DFT results

O3-NaRhO2, +1% (11-20) biaxial strain by PET-OMat-S (machine-learned potential) → V/N 11.3 Å3/atom [observed: unstrained NaRhO2 (R-3m): volume 10.75 Å³/atom (diffraction)]
LaAg3Al2 (space group P6/mmm) by r2SCAN → V/N 20.2 Å3/atom [observed: volume 20.21 Å³/atom (diffraction)]
Li3 O12 U4 (space group P312) by r2SCAN → V/N 13.0 Å3/atom
Ba1 Ge1 H1 Sc1 (space group P-6m2) by PBEsol → V/N 21.9 Å3/atom
Ti2NbRu (space group Fm-3m) by r2SCAN → V/N 15.6 Å3/atom
NaLu2Au3 (space group P4/mmm) by r2SCAN → V/N 21.9 Å3/atom
C1 Zn2 (space group Fm-3m) by PBEsol → V/N 11.2 Å3/atom
In1 P1 Pd4 Pt1 (space group P4/mmm) by r2SCAN → V/N 15.6 Å3/atom
villiaumite (NaF) by PBEsol → V/N 12.5 Å3/atom [observed: volume 12.44 Å³/atom (303 K, diffraction)]
K1 Tl1 (space group P-6) by r2SCAN → V/N 42.3 Å3/atom
CsNbCl6 (space group P63mc) by r2SCAN+rVV10 → V/N 32.4 Å3/atom
Li2 Mo1 O5 Si1 (space group P4/nmm), NSP calculation by r2SCAN → V/N 10.4 Å3/atom
F2 Hg1 (space group P-62m) by r2SCAN+D4 → V/N 12.7 Å3/atom [observed: F2 Hg1 (Fm-3m): volume 14.17 Å³/atom (diffraction)]
gamma′-Fe4N (space group Pm-3m) by r2SCAN → V/N 10.9 Å3/atom [observed: Fe4N (P-43m): volume 10.89 Å³/atom (diffraction)]
NaSbTe2 (space group Cc) by r2SCAN+rVV10 → V/N 32.5 Å3/atom
Ga1 N2 Sc1 (space group P3m1), -3% (0001) biaxial strain by PET-OMat-S (machine-learned potential) → V/N 12.8 Å3/atom
As2 Bi4 Te3 (space group P-3m1) by r2SCAN+rVV10 → V/N 31.2 Å3/atom
Be2 Cu1 Ru1 (space group P4/mmm) by r2SCAN → V/N 10.3 Å3/atom
N1 Nb1 O2 Sr1 (space group I4cm) by r2SCAN+rVV10 → V/N 13.2 Å3/atom
Na2BeSiTe4 (space group I-42m) by r2SCAN+rVV10 → V/N 26.7 Å3/atom
Al1 B2 N3 (space group Cmc21) by PBEsol → V/N 7.2 Å3/atom
Co1 F4 Li1 (space group P21) by r2SCAN → V/N 10.5 Å3/atom [observed: Co1 F4 Li1 (P21/c): volume 10.65 Å³/atom (diffraction)]
B1 C2 Li1 O6 (space group C2) by HSE06 → V/N 11.0 Å3/atom
Ag1 Lu1 Mg1 S3 (space group P3m1) by r2SCAN → V/N 21.0 Å3/atom
Cd4P2Cl3 (space group Pa-3) by r2SCAN+rVV10 → V/N 24.8 Å3/atom
Ba1 Nb2 O5 (space group I-4m2) by r2SCAN → V/N 12.9 Å3/atom
L12 Zr3In by r2SCAN → V/N 22.3 Å3/atom [observed: volume 22.18 Å³/atom (diffraction)]
B2 Lu2 Pu1 (space group P-6m2) by PBE → V/N 17.6 Å3/atom
AlGaPAs (space group P-4m2), 2 + 2 superlattice by PET-OMat-S (machine-learned potential) → V/N 22.2 Å3/atom
As1 Ca2 Cl5 Ge1 (space group P3m1) by r2SCAN+rVV10 → V/N 27.1 Å3/atom
In2 S2 Ta1 (space group R-3m) by vdW-DF-cx → V/N 21.6 Å3/atom
Ac1 C4 La1 (space group C2/m) by r2SCAN → V/N 18.1 Å3/atom